alpha-MgH2 (P42/mnm): theory against experiment

Bulk modulus. Calculations give 51.46 GPa with PET-MAD-S 1.6 (machine-learned potential), 53.46 GPa with PET-OMAD-S (machine-learned potential), 54.65 GPa with LDA, 53 GPa with r2SCAN, 46.75 GPa with PBE+D4, 49.66 GPa with PET-OMat-S (machine-learned potential) and 51.8 GPa with PBEsol. Measurements give 45 GPa (TiO2 type) and 43 GPa (give or take 2, at room temperature).

Formation energy. Calculations give -0.252 eV/atom with HSEsol, -0.182 eV/atom with PBE, -0.2 eV/atom with BEEF-vdW, -0.227 eV/atom with vdW-DF-cx, -0.207 eV/atom with PBEsol, -0.262 eV/atom with PET-OMATPES (a learned potential that was trained on r2SCAN), at its own relaxed structure and not DFT's, -0.255 eV/atom with optB86b-vdW, -0.249 eV/atom with rev-vdW-DF2, -0.232 eV/atom with PBE0, -0.224 eV/atom with HSE06, -0.265 eV/atom with r2SCAN, -0.303 eV/atom with LDA, -0.277 eV/atom with r2SCAN+rVV10 and -0.2 eV/atom with BEEF-vdW, with its ensemble's spread. Experiment gives -75.3 kJ/mol, or -0.26 eV/atom (formation enthalpy, rutile) and -74.5 kJ/mol, or -0.257 eV/atom (formation enthalpy, rutile type, 298 K).

Heat capacity at 300 K. Calculations give 36.15 J/(K mol MgH2) with PBEsol, 35.82 J/(K mol MgH2) with LDA, 36 J/(K mol MgH2) with PET-OMAD-S (machine-learned potential), 35.1 J/(K mol MgH2) with r2SCAN, quasi-harmonic to first order, at constant pressure and 34.2 J/(K mol MgH2) with r2SCAN. In the lab it is 35.4 J/(mol K) (heat capacity, single crystal, 298 K), 35 J/(mol K) (heat capacity, 298 K) and 8.443 cal/(mol K) (heat capacity, 298 K).